Computed values

We ran PBEsol+DMFT on TaNbV₂Cr₂ (space group Imm2) (superlattice period 1 + 1) and found that its electronic heat capacity coefficient γ is 8.190 mJ/(mol K²). When Y₈P₃Te₃S (space group R3̄m) is calculated with r²SCAN+rVV10, the energy above hull is 64 meV/atom, the cohesive energy is 5.45 eV/atom, the states at Fermi level is 0.39 per eV per atom, the unenhanced Sommerfeld coefficient is 13.7 mJ/(mol K²), the density is 5.12 g/cm³ and the formation energy with spin-orbit coupling is -1.713 eV/atom. We ran PBEsol+DMFT on Ti2MoPt (space group P4/mmm) and found that its electronic heat capacity coefficient γ is 8.472 mJ/(mol K²). We ran DFT (r2SCAN) on HfNi₄Si₂ (space group P4₂/mnm) and found that its energy above hull is 73 meV/atom, its cohesive energy is 5.54 eV/atom, its states at Fermi level is 0.63 per eV per atom, its unenhanced Sommerfeld coefficient is 10.43 mJ/(mol K²), its density is 9.03 g/cm³ and its formation energy with spin-orbit coupling is -0.640 eV/atom. In the lab, ScAlO3 (Pnma) shows a linear thermal expansion coefficient of 9 10⁻⁶/K (283 to 1373 K, high-temperature X-ray powder diffraction). We ran DFT (PBEsol) on ScAlO3 (space group R-3) and found that its lowest optical phonon at the zone centre (negative if imaginary) is 233.5 cm⁻¹, its mean electronic relative permittivity is 4.178, its mean linear thermal expansion coefficient at 300 K is 6.054 10⁻⁶/K, its mean Grüneisen parameter at 300 K is 1.273, its heat capacity at constant pressure at 300 K is 90.15 J/(mol K) and its entropy at 298.15 K is 69.30 J/(mol K). We ran DFT (r2SCAN) on Ca₆Sn₂NF (space group Fm3̄m) and found that its vibrational entropy (50 K) is 32 J/(mol K), its vibrational entropy (100 K) is 109 J/(mol K), its vibrational entropy (200 K) is 236 J/(mol K), its vibrational entropy (298 K) is 325 J/(mol K), its vibrational entropy (600 K) is 491 J/(mol K) and its vibrational entropy (1000 K) is 617 J/(mol K). We ran DFT (r2SCAN) on TaV4Ru5 (space group P4/mmm) and found that its energy above hull is 46 meV/atom, its cohesive energy is 6.13 eV/atom, its states at Fermi level is 0.91 per eV per atom, its unenhanced Sommerfeld coefficient is 21.4 mJ/(mol K²), its density is 10.65 g/cm³ and its formation energy with spin-orbit coupling is -0.321 eV/atom. In experiments on SrGe4O9 (P321), the volume is 12.60 Å³/atom (293 K, diffraction). We ran DFT (r2SCAN) on SrGe₄O₉ (space group P321) and found that its volume at 300 K is 12.85 Å³/atom, its density at 300 K is 4.82 g/cm³, its static bulk modulus is 99 GPa, its bulk modulus at 0 K is 96 GPa, its bulk modulus at 300 K is 95 GPa and its heat capacity at constant pressure at 300 K is 251 J/(mol K).